DFT results

- C18H12Br2N2Pd (space group P-1): r²SCAN+SOC spin splitting of the valence band 0.00 meV, valence-band spin-splitting constant 0.00 eV Å, conduction band spin-splitting energy 0.00 meV, spin-splitting strength α in the conduction band 0.00 eV Å
- trigonal SrCu$_{2}$AgSb$_{2}$ (space group No. 164): r2SCAN (ρλ)_max (worst transport axis) 44.0 ×10⁻¹⁶ Ω m²
- monoclinic Ag$_{5}$Au$_{2}$Te$_{4}$ (space group No. 12): r²SCAN+rVV10 ⟨q$_{Bader}$⟩(Ag) 0.20 e, ⟨q$_{Bader}$⟩(Au) -0.30 e, ⟨q$_{Bader}$⟩(Te) -0.10 e
- cubic CsSnCl$_{3}$: rev-vdW-DF2 cell length a 5.553 angstrom [measured: a = 5.504 Å (diffraction)]
- tetragonal Fr$_{2}$CrI$_{4}$ (space group No. 139): HSE06 calculated spin-resolved band gap (one channel) 4.43 eV
- trigonal Y$_{6}$MgSi$_{2}$S$_{14}$ (space group No. 143): r2SCAN effective mass of holes in the a–b plane 3.1 m₀, m*$_{h}$,∥c 1.7 m₀
- monoclinic Cs$_{3}$CaCe$_{2}$S$_{6}$ (space group No. 12): r²SCAN+rVV10 formation energy per atom -2.05 eV/atom
- Y6Au2Al (space group Immm): r2SCAN orbital-resolved DOS at E$_{F}$ for Y 4d (eV⁻¹ per Y atom) 1.06, orbital-resolved DOS at E$_{F}$ for Au 5d (eV⁻¹ per Au atom) 0.099, orbital-resolved DOS at E$_{F}$ for Al 3p (eV⁻¹ per Al atom) 0.40
- tetragonal BaSr$_{3}$Ti$_{4}$O$_{12}$ (space group No. 107), titanium-site vacancy, in the growth that favours it most: r²SCAN with HSE06 band edges (remark: further charges may be stable; By its imaginary polar vibration the perfect crystal would distort at 0 K, and these numbers are for the undistorted form) E$_{form}$ at the VBM (q = +2) 3.38 eV, E$_{form}$ at the VBM (q = +1) 4.03 eV, E$_{form}$ at the VBM (q = 0) 5.12 eV, E$_{form}$ at the VBM (q = -1) 6.26 eV, E$_{form}$ at the VBM (q = -2) 7.94 eV, E$_{form}$ at the VBM (q = -4) 9.34 eV
- tetragonal Ca$_{2}$Au$_{4}$GaAl$_{3}$ (space group No. 115): r2SCAN bare Drude plasma energy 5.29 eV, lowest bare plasma energy over all polarisations 2.99 eV, first (lowest) plasmon energy 8.51 eV, LSPR quality factor −ε′/ε″ (λ = 633 nm) 0.78, opaque-surface solar absorptance α$_{sol}$ 27 %, VLT (10 nm film) 26 %
- monoclinic Co$_{4}$IrS$_{8}$ (space group No. 12): r2SCAN formation energy per atom -0.44 eV/atom
- (01$\bar{1}$1) trigonal Y$_{6}$PtCu$_{23}$Zn$_{6}$ surface (space group No. 156): PBEsol surface energy 1.61 J m-2
- monoclinic HgSn$_{2}$Se$_{3}$ (space group No. 12): r²SCAN+rVV10 calculated band gap E$_{g}$ 0.00 eV
- Y4ScAg3 (space group Pmmm): r2SCAN (ρλ)_max (worst transport axis) 33.0 ×10⁻¹⁶ Ω m², charge-current spin polarization P$_{j}$ -11 %
- orthorhombic Pd$_{8}$Zn$_{2}$As (space group No. 71): r2SCAN ω$_{p}$ 4.29 eV, rms Fermi velocity ⟨v_F²⟩^(1/2) 5.74 ×10⁵ m/s, interconnect figure of merit ρλ 16.2 ×10⁻¹⁶ Ω m², minimum plasma energy ħω_p 4.00 eV, highest plasma frequency ω$_{p}$ in any direction 4.79 eV, product of bulk resistivity and mean free path (ρ$_{0λ}$) along the optimal axis 14.0 ×10⁻¹⁶ Ω m²
- (100) orthorhombic Sr$_{5}$Ge$_{2}$P$_{6}$ surface (space group No. 55), outermost layer a half-occupied layer of Sr, subsurface P, from the bulk band edges: r²SCAN+rVV10 valence band maximum below the vacuum level 2.72 eV
- tetragonal Mn$_{6}$CoNi (space group No. 123): r2SCAN d(log moment)/d(log volume) 0.74, bulk modulus 115 GPa
- cubic La$_{2}$AlRhO$_{6}$ (space group No. 225): r2SCAN occupation n_4d per Rh atom 7.2, rhodium 4d band centre (filled states only, valence band top at zero) -2.86 eV, occupation n_2p per O atom 5.0, oxygen 2p band centre (filled states only, valence band top at zero) -4.03 eV
- NbP2 (space group C2/m), electrons: HSE06+SOC maximum PF/τ at 300 K 5.9 ×10¹⁰ W/(m K² s), maximum PF/τ at 600 K 18 ×10¹⁰ W/(m K² s), maximum PF/τ at 900 K 32 ×10¹⁰ W/(m K² s)
- rhombohedral Ba$_{2}$In$_{15}$Bi$_{2}$ (space group No. 166): r2SCAN electronic density of states N(E$_{F}$) with SO coupling 0.46 per eV per atom
- tetragonal MoCuAl$_{2}$ (space group No. 123), neutral copper-site vacancy, 32-atom cell, from the pure elements: PBEsol energy of formation 1.28 eV
- orthorhombic Rh$_{8}$SbTe$_{2}$ (space group No. 71): r2SCAN closest Rh–Te contact distance 2.63 angstrom, Rh–Rh nearest-neighbor distance 2.73 angstrom, closest Rh–Sb contact distance 2.74 angstrom
- monoclinic LiVO$_{3}$: r2SCAN m$_{e}$* (15° from [10$\bar{1}$]) 4.6 m₀, electron effective mass along the b axis 6.5 m₀, m$_{e}$* (17° from [101]) 9.7 m₀
- monoclinic Fe$_{2}$Co$_{5}$Pt$_{5}$ (space group No. 12): r2SCAN Co–Co nearest-neighbor distance 2.44 angstrom, closest Fe–Co contact distance 2.47 angstrom, closest Co–Pt contact distance 2.55 angstrom, closest Fe–Pt contact distance 2.60 angstrom
- monoclinic RbTl$_{2}$SF (space group No. 11): r²SCAN+rVV10 ΔE$_{hull}$ 82 meV/atom, atomisation energy per atom 3.24 eV/atom, density ρ 6.59 g/cm³, formation enthalpy with spin-orbit coupling -1.288 eV/atom
- Na3Tm2InSe6 (space group C2/m): r²SCAN+rVV10 (remark: 4f levels left out) ΔE$_{hull}$ 19 meV/atom, density ρ 5.70 g/cm³
- orthorhombic Li$_{3}$P$_{7}$ (space group No. 19), substitutional carbon impurity at the phosphorus site, site 4a at 0.03 0.93 0.23, in the growth that favours it most: r²SCAN with HSE06 band edges E$_{form}$ at the VBM (q = +1) 2.11 eV, E$_{form}$ at the VBM (q = 0) 2.58 eV, E$_{form}$ at the VBM (q = -1) 3.20 eV
- trigonal Ag$_{7}$Ga$_{2}$ (space group No. 162): r2SCAN L* value 90, CIELAB a* 2, b* value 2, C*$_{ab}$ 3
- CsPrS2 (space group R-3m), S vacancy: r²SCAN+rVV10 with HSE06 band edges (remark: further charges may be stable) luminescence band width at 300 K for capture of a hole by the defect with charge +1 0.45 eV
- Co$_{3}$Ag on a-SiO$_{2}$: r²SCAN with HSE06 band edges (remark: a learned potential made the glass; doubtful) p-type Schottky barrier 5.323 eV
- monoclinic MgMnGa (space group No. 11): r²SCAN+SOC magnetocrystalline anisotropy coefficient 0.25 MJ/m³, anisotropy energy E$_{ani}$ 0.082 meV per magnetic atom
- hexagonal TmIr$_{3}$B$_{2}$ (space group No. 191): r2SCAN density of states at the Fermi level 0.28 per eV per atom